{"formula": "FeIn₂S₄", "sg": "I4̄2m", "observed": "FeIn2S4 (alloy, Fd-3m): highest zone-centre phonon 370 cm⁻¹ (Raman scattering)", "xc": "r2SCAN+rVV10", "remark": "without LO-TO splitting", "highest Γ-point phonon frequency [1/cm]": 342}
{"formula": "C₁₅H₁₂Cl₂N₂O₃", "sg": "Cc", "xc": "r2SCAN+rVV10 shifted to the HSE06 gap", "index of refraction at 16° to the a-axis for a wavelength of 589 nm": 1.61, "index of refraction at 589 nm for light polarized 21° from the c-axis": 2.00, "refractive index along the b axis at 589 nm": 2.27}
{"formula": "KPaVO₅", "sg": "C2/c", "xc": "DFT (r2SCAN)", "spin splitting between the valence band edges [eV]": 2.92, "opposite-spin CBM relative to the overall CBM [eV]": 0.52}
{"formula": "V₁₅Rh", "sg": "Pm3̄m", "xc": "DFT (r2SCAN)", "Fermi-level density of states [per eV per atom]": 1.35}
{"formula": "KMoP₂O₇", "sg": "P2₁/c", "xc": "r2SCAN+U", "energy above the convex hull [meV atom⁻¹]": 0.0, "density [g/cm3]": 3.30}
{"formula": "La₂CuNiO₆", "sg": "R3̄", "xc": "r2SCAN+U", "net magnetic moment μ [μ_B/atom]": 0.1}
{"formula": "PdAuF6", "sg": "P-1", "xc": "DFT (r2SCAN)", "largest magnetic moment from the spin density integrated over an atomic sphere [μB]": 0.52}
{"formula": "WMoS4", "sg": "P-3m1", "xc": "r2SCAN+rVV10", "average partial charge on tungsten by Bader partitioning [e]": 1.45, "average partial charge on molybdenum by Bader partitioning [e]": 1.31, "average partial charge on sulfur by Bader partitioning [e]": -0.69}
{"formula": "Li₂FeCuAs₂", "sg": "R3m", "xc": "DFT (r2SCAN)", "incompressibility [GPa]": 64}
{"formula": "C18H10O4", "sg": "P-1", "xc": "r2SCAN+rVV10", "energy above the convex hull [meV atom⁻¹]": 237, "cohesion energy [eV/atom]": 5.61, "density [g/cm3]": 1.56}
{"formula": "Bi₈Te₃", "sg": "R3̄m", "xc": "r2SCAN+rVV10", "cell volume per atom [Å3/atom]": 35}
{"formula": "RbZn₄(BO₃)₃", "sg": "P2/c", "case": "electrons", "xc": "r2SCAN + spin-orbit coupling", "Seebeck coefficient (1e+18 cm⁻³ doping, 600 K) [μV K⁻¹]": -488, "Seebeck coefficient (1e+19 cm⁻³ doping, 600 K) [μV K⁻¹]": -292, "Seebeck coefficient (1e+20 cm⁻³ doping, 600 K) [μV K⁻¹]": -120}
{"formula": "La₂ZnB₂O₇", "sg": "P4̄2₁m", "case": "temperature: 300", "xc": "Boltzmann equation in PET-MAD, on a structure that the potential relaxed and DFT didn't", "coherence fraction κC/κL at 300 K (MLIP, BTE) [%]": 4.83, "four-phonon scattering rate normalized to the total rate for heat-carrying phonons at 300 K (BTE with MLP force constants) [%]": 3.5, "MFP below which phonons contribute 50% of κ_lat at 300 K (ML potential, BTE) [nm]": 87.3, "κph(300 K) along a from Boltzmann transport with a machine-learned force field [W/m·K]": 5.64, "MLIP-BTE κl ∥ b at 300 K [W/m·K]": 5.64, "MLIP-based BTE lattice thermal conductivity along c at 300 K [W/m·K]": 4.97}
{"formula": "FeGeF₄", "sg": "C2/c", "xc": "r2SCAN+U+rVV10", "occupation n_3d per Fe atom": 6.1, "occupied Fe 3d band center relative to the valence band maximum [eV]": -3.32, "occupation n_4s per Ge atom": 1.6, "occupied Ge 4s band center relative to the valence band maximum [eV]": -4.94, "occupation n_4p per Ge atom": 1.0, "occupied Ge 4p band center relative to the valence band maximum [eV]": -4.90}
{"formula": "NbS", "sg": "P-6m2", "case": "+2% biaxial strain in the (10-10) plane", "xc": "BEEF-vdW", "density of states within about 0.2 eV of the Fermi energy [states/eV per atom]": 0.683, "Fermi-surface average of vF [10⁵ m/s]": 5.356, "energy relative to the unstrained structure [meV atom⁻¹]": 12.61, "average in-plane stress (σxx + σyy)/2 (tensile > 0) [GPa]": 6.380}
{"formula": "BaIr₂B₂ (101) surface", "sg": "I4/mmm", "case": "11.1 Å thin film", "xc": "hybrid DFT (HSE06)", "electron work function [eV]": 4.3}